Computed values

Task: estimate the r²SCAN result for NaAsF6 [R3, no. 146].
Answer: volume 15.1 Å³/atom

Q: What does PBEsol+DMFT at 600 K, paramagnetic give for MnB2O4 [Ama2, no. 40] (double counting: following, kelvin: 600)?
A: The gap of the paramagnet by DMFT is 6.2 eV, the paramagnet's largest lasting local moment along one axis by DMFT is 4.9 μB and the largest instantaneous local moment along one axis by DMFT is 4.89 μB.

Task: estimate the PBE result for a (11-20) slab of AlBN2 [P3m1, no. 156] (7.1 Å film).
Answer: surface ionization energy 4.95 eV

Task: estimate the r2SCAN+rVV10 result for AgInP2Se6 [P-31c, no. 163].
Answer: formation energy -0.32 eV/atom

Task: estimate the PW91 result for Ni3Sn2O2 [R-3m, no. 166].
Answer: density of states within about 0.2 eV of the Fermi level 0.417 states/eV per atom

Experiment gives unstrained CaCN2 (R-3m) a volume of 14.54 Å³/atom (diffraction).
Q: What does PET-OMAD-S (machine-learned potential) give for CaCN2 [R-3m] (+0.8% biaxial strain in the (0001) plane)?
A: The volume is 14.4 Å³/atom.

Q: What does PBE give for Fe2ScS4 [C2/m, no. 12]?
A: The largest atomic moment is 2.79 μB, the magnetisation is 0.00 T, the size of the spin polarisation at Fermi level is 0.0 % and the lead of parallel spins over the best other order is -380 meV per magnetic atom.

Task: estimate the phonons alone in r2SCAN, at 300 K result for ScRu6P4 [P-6m2, no. 187].
Answer: mean free path of electrons at 300 K in r2SCAN 4.8 nm

When ZrN (Fm-3m) at ambient pressure is measured, the band gap is 0 eV (a metal, no gap).
Q: What does RPBE give for rocksalt ZrN [Fm-3m, no. 225] (at 7.5 GPa)?
A: The calculated band gap is 0.00 eV.

Task: estimate the r²SCAN result for BaCa2F6 [I4/mmm].
Answer: centre of the filled Ba p states -8.21 eV

Task: estimate the r²SCAN result for RbLi2AcF6 [P4/mmm].
Answer: volume 12.6 Å³/atom

In experiments on YMnO3 (Pnma), the ordered moment is 3.1 μB (orthorhombic, for Mn, helical magnetic structure, neutron diffraction). In experiments on YMnO3 (hexagonal, P63cm), the saturation moment per atom is 0.04 μB (in a saturating field, average per Mn over oxygen-deficient strained film on Al2O3 with coexisting ferromagnetic and antiferromagnetic regions, SQUID magnetometry).
Task: estimate the PBE result for orthorhombic YMnO3.
Answer: largest atomic moment 3.02 μB, magnetisation 0.00 T and lead of parallel spins over the best other order -40 meV per magnetic atom

Q: What does derived from G0W0 with the Bethe-Salpeter equation (from r2SCAN) give for MgP2H4 [P-4m2, no. 115]?
A: The calculated mismatch between the optical gap and 4.4 eV is 0.24 eV.

Task: estimate the r²SCAN result for MgFe2As2 [P2/c, no. 13].
Answer: volume 17.8 Å³/atom

Q: What does r²SCAN give for K2Cu2HfTe4 [C222, no. 21]?
A: The electronic permittivity is 6.30.

Experimentally, RuB2 (Pmmn) has a volume of 8.97 Å³/atom (diffraction).
Task: estimate the PBEsol result for RuB2 [Fddd, no. 70].
Answer: volume 8.8 Å³/atom

Q: What does MACE-MPA-0 (machine-learned potential) give for Li3Ga2 [R-3m] (+3.6% shear strain between [0001] and [11-20])?
A: The energy relative to the unstrained cell is 1.623 meV/atom and the shear stress is 0.951 GPa.

Task: estimate the RPBE result for AlB2-type NbB2 [P6/mmm, no. 191].
Answer: density of states within about 0.2 eV of the Fermi level 0.343 states/eV per atom and mean Fermi velocity 8.134 10⁵ m/s

In the lab, HfP (P63/mmc) shows a density of 9.78 g/cm³ (X-ray).
Task: estimate the r²SCAN result for HfP [P-6m2].
Answer: density 9.48 g/cm³, energy above competing phases 196 meV/atom, cohesive energy 6.12 eV/atom and states at Fermi level 0.28 per eV per atom

Q: What does the Bethe-Salpeter equation (on r2SCAN's bands) give for InBF4 [I4_1/amd, no. 141]?
A: The binding energy of the lowest singlet exciton by the Bethe-Salpeter equation is 1.385 eV, the height of the first bright exciton above the lowest singlet is 0.000 meV, the total oscillator strength of the first bright exciton is 6.17 per nm³, the best-polarised oscillator strength of the first bright exciton is 18.5 per nm³ and the height of the lowest singlet exciton above the lowest triplet is 1582.0 meV.

Task: estimate the r²SCAN result for CaTi2O5 [Pmmn, no. 59].
Answer: volume 12.8 Å³/atom

Q: What does r2SCAN+U give for KCrTi2O6 [C2/m]?
A: The density is 3.76 g/cm³ and the energy above competing phases is 37 meV/atom.

Measurements on GaP (zinc blende, F-43m) at ambient pressure find a band gap of 2.34 eV (10 K).
Task: estimate the PBE+D3 result for cubic GaP (at 2 GPa) (remark: doubtful).
Answer: calculated band gap 1.58 eV

Task: estimate the r²SCAN result for Mn2Rh4SnGe [R-3m, no. 166].
Answer: root-mean-square Fermi velocity 6.17 10⁵ m/s and excess of the majority spin's squared plasma frequency over the minority's 17.2 eV²